Computed values

Zn₇BiO₃F₁₃ (space group P2₁/m) | G0W0 from r²SCAN | calculated fundamental band gap from G₀W₀: 2.82 eV
SnNb5Se8 (space group C2/m) | r2SCAN | ωp: 1.76 eV | root-mean-square Fermi velocity: 2.63 ×10⁵ m/s | interconnect figure of merit ρλ: 47.7 ×10⁻¹⁶ Ω m² | plasma frequency along the direction where it is lowest: 0.88 eV | Drude plasma energy (maximum over directions): 2.53 eV | figure of merit ρλ along the optimal transport axis: 25.3 ×10⁻¹⁶ Ω m²
Pt₃Y₈Se₄S (space group R-3m) | r2SCAN | volume-specific absorption cross-section σ_abs/V of a small sphere in H₂O (400–700 nm): 14 μm²/μm³ | volume-specific absorption cross-section σ_abs/V of a small sphere in H₂O (700–1350 nm): 17 μm²/μm³
zinc cyanamide (space group R-3m) | HSE06 | average volume per atom: 11 Å^3/atom [measured: ZnCN2 (I-42d): volume = 13.16 Å³/atom (293 K, diffraction)]